Computed values

orthorhombic Ag1 Fe1 Pd4 (Pmmm) was studied in r2SCAN, where its closest Pd–Pd contact distance equals 2.64 angstrom, its NN Fe–Pd separation equals 2.71 angstrom and its NN Pd–Ag separation equals 2.79 angstrom.
orthorhombic ordered Sn0.375Si0.125Ge0.5 (Pmm2) (under 3 GPa) was studied in PBEsol, where its min. optical phonon freq. at Γ (imag. as negative) equals 28.11 cm-1.
rhombohedral As1 Br3 O4 Pb3 (R3m) was studied in r2SCAN+rVV10, where its electron occupation of the 6s subshell per lead atom equals 1.9, its occupied Pb 6s band centre relative to the VBM equals -5.60 eV, its electron occupation of the 6p subshell per lead atom equals 1.0, its occupied Pb 6p band centre relative to the VBM equals -2.37 eV, its electron occupation of the 4s subshell per arsenic atom equals 0.5 and its occupied As 4s band centre relative to the VBM equals -8.63 eV.
SbSiSe3 (R-3) was studied in HSE06 with spin–orbit coupling, where its intrinsic σ/τ along the a axis at 600 K equals 0.00075 ×10¹⁸ per Ω m s, its intrinsic σ/τ along the a axis at 900 K equals 0.023 ×10¹⁸ per Ω m s, its intrinsic c-axis conductivity normalised by the relaxation time τ at 600 K equals 0.00051 ×10¹⁸ per Ω m s and its intrinsic c-axis conductivity normalised by the relaxation time τ at 900 K equals 0.016 ×10¹⁸ per Ω m s.
Sc2TiZnN (P4/mmm) (-3% uniaxial strain along [001]) was studied in PET-OMat-S (machine-learned potential), where its strain energy equals 10.45 meV/atom and its uniaxial tensile stress (negative in compression) equals -6.871 GPa.
Within r2SCAN with spin–orbit coupling, monoclinic Ge1 S2 Sr2 Te2 (P2_1/m) (remark: The undoped crystal's own electrons and holes change the coefficient by 10 μV/K or more up to 10¹⁸ per cm³ at 600 K and up to 10¹⁹ at 900 K, and the second set's often at heavier doping and lower temperature too. Those values hang on the gap, and on giving electrons and holes the same relaxation time. r2SCAN usually makes a gap too narrow. HSE06 gives these bands a gap of 0.99 eV) is found to have an intrinsic S at 300 K of -233 μV/K, an intrinsic S at 600 K of -181 μV/K and an intrinsic S at 900 K of -166 μV/K.
monoclinic Ba2 Ge1 In1 Pd6 (C2/m) was studied in r2SCAN, where its perceptual lightness L* equals 77, its CIELAB a* equals 0.00, its CIE b* equals -3 and its CIELAB chroma equals 3.
Within r2SCAN, tetragonal Ca1 In1 Rh2 (P4/mmm) is found to have a ħω_p of 4.82 eV, a √⟨v_F²⟩ of 6.25 ×10⁵ m/s, a ρ_0 × λ of 14.3 ×10⁻¹⁶ Ω m², a plasma frequency along the direction where it is lowest of 4.54 eV, a largest intraband plasma frequency of 4.95 eV and a resistivity–mean free path product along the best axis of 13.9 ×10⁻¹⁶ Ω m².
The Zr 3d5/2 core level of Zr3Zn3N (Fd-3m) was studied in HSE06, where its BE relative to E_F equals 177.90 eV.
Within r2SCAN+rVV10, C14H19NO3 (P21) is found to have an electron occupation of the 2p subshell per carbon atom of 2.8, an occupied C 2p band centre relative to the VBM of -4.37 eV, an electron occupation of the 1s subshell per hydrogen atom of 0.7, an occupied H 1s band centre relative to the VBM of -4.89 eV, an electron occupation of the 2p subshell per oxygen atom of 4.7 and an occupied O 2p band centre relative to the VBM of -3.13 eV.
tetragonal Cr1 Cu2 S4 (P-42m) (for T = 300 K) was studied in r2SCAN+rVV10, where its median mean free path Λ of thermal energy carriers equals 46 nm, its median v_g (heat carriers) equals 2.9 km/s and its median τ_ph (heat carriers) equals 16 ps.
Within HSE06, orthorhombic Bi2 S5 Sr2 (Pnma) is found to have a calculated bandgap of 1.8 eV.
Within r2SCAN, tetragonal Al4 Cr1 Ni15 (P4/mmm) is found to have a volume dependence of the magnetic moment, ∂ln m/∂ln V of 1.85 and a bulk modulus −V(∂P/∂V) of 201 GPa.
Within r2SCAN's bands and phonons, by Fröhlich's formula, Sr2AlNbO6 (Fm-3m) is found to have a dimensionless Fröhlich carrier–phonon coupling (greater of α_e and α_h, r²SCAN phonons) of 3.4.
Within r2SCAN+rVV10 with HSE06 band edges, a substitutional Mg impurity at the Al site in monoclinic Ag2 Al2 S1 Te3 (C2) is found to have a number of unpaired spins in charge state 0 of 1 and a number of unpaired spins in charge state -1 of 0.00.
Within r2SCAN, CaMg2Ti2O7 (Cmc21) (at 300 K) is found to have a frequency below which phonons contribute 50% of κ_L in 100 nm grains of 94 cm-1 and a frequency below which phonons contribute 90% of κ_L in 100 nm grains of 290 cm-1.
tetragonal Au1 Pt2 Zn3 (P4/mmm) (under 1.5 GPa) was studied in r2SCAN, where its cell length a equals 2.847 angstrom, its lattice parameter c equals 10.77 angstrom, its calculated density equals 14.89 g/cm3, its mean NN distance equals 2.668 angstrom, its shortest Au–neighbor distance in the first coordination shell equals 2.794 angstrom and its distance from Au to its farthest first-shell neighbor equals 2.847 angstrom.
hexagonal Er5 Tl3 (P6_3/mcm) was studied in r2SCAN, where its free-carrier plasma energy without interband screening equals 1.80 eV, its lowest unscreened intraband plasma energy over electric-field directions equals 1.71 eV, its lowest plasmon energy ħω_pl equals 12.86 eV, its percentage of solar radiation absorbed by an opaque slab equals 48 %, its T_lum (film thickness 10 nm) equals 28 % and its width of the hyperbolic region equals 0.00 eV.
Within r2SCAN+rVV10, defect stannite cadmium indium telluride is found to have an occupied Te 5s band centre relative to the VBM of -10.78 eV, an electron occupation of the 5p subshell per tellurium atom of 4.5 and an occupied Te 5p band centre relative to the VBM of -2.14 eV.
Within r2SCAN, KLi2Cu3As2 (R-3m) is found to have a principal component of the electric field gradient at the potassium site of -0.41 ×10²¹ V/m², an EFG asymmetry (K) of 0.00, a magnitude of e²qQ/h at the K site of 0.603 MHz, a highest zero-field quadrupole resonance frequency of the K nuclei of 0.301 MHz, a principal component of the electric field gradient at the lithium site of 0.181 ×10²¹ V/m² and an EFG asymmetry (Li) of 0.00.
Within PBEsol, tetragonal Au1 F1 Pb1 Se1 (P4/nmm) is found to have a volume of 19 Å³ per atom.
rhombohedral Al1 Bi1 O3 (R3m) was studied in r2SCAN, where its ordinary index of refraction n_o (E ⊥ c) equals 2.328 and its refractive index for light polarized along the c axis equals 2.253.
hexagonal C2 Ga1 Nb4 Zn1 (P-6m2) was studied in r2SCAN, where its Nb-4d N(E_F) per eV per Nb atom equals 0.62, its Zn-3d N(E_F) per eV per Zn atom equals 0.019, its Ga-4s N(E_F) per eV per Ga atom equals 0.009, its Ga-4p N(E_F) per eV per Ga atom equals 0.19 and its C-2p N(E_F) per eV per C atom equals 0.055.
Within r2SCAN, rhombohedral Mg2 S8 Sc3 Ti1 (R-3m) is found to have a hole effective mass in the ab plane of 4.3 m₀ and a hole effective mass along c of 4.8 m₀.
triclinic B6 Be5 Li8 O18 (P-1) was studied in r2SCAN, where its calculated E_g^dir equals 6.57 eV.
Within r2SCAN+rVV10, C6H18N4O4 (P21/c) is found to have an energy offset between the first and second valence bands of 0.00 eV.
AgScSe2 (R-3m) was studied in HSE06, where its calculated direct gap E_g,dir equals 2.222 eV.
tetragonal zircon BiVO4 (I41/amd) (+1.5% biaxial strain in the (001) plane) was studied in PET-OMAD-S (machine-learned potential), where its volume equals 15 Å³ per atom. Experiment gives unstrained BiVO4 (I41/amd) a volume of 14.63 Å³/atom (diffraction).
Within r2SCAN, Mg4NF5 (C2/m) is found to have a u_rms(F) along a at 298 K of 0.093 angstrom, an rms displacement of F along the b axis at 298 K of 0.115 angstrom and a F c-axis RMS displacement at 298 K of 0.102 angstrom.
hexagonal Fe1 Si2 Zr6 (P-62m) was studied in r2SCAN, where its NN Zr–Fe separation equals 2.61 angstrom and its NN Zr–Si separation equals 2.84 angstrom.
tetragonal Hf4 Mn1 Pd1 (P4/mmm) was studied in r2SCAN, where its bulk resistivity times mean free path along the axis where the product is largest equals 20.3 ×10⁻¹⁶ Ω m² and its charge-current spin polarization P_j equals 10 %.
hexagonal Sb1 Te1 Ti2 (P-6m2) was studied in r2SCAN+rVV10, where its volume equals 22 Å³ per atom.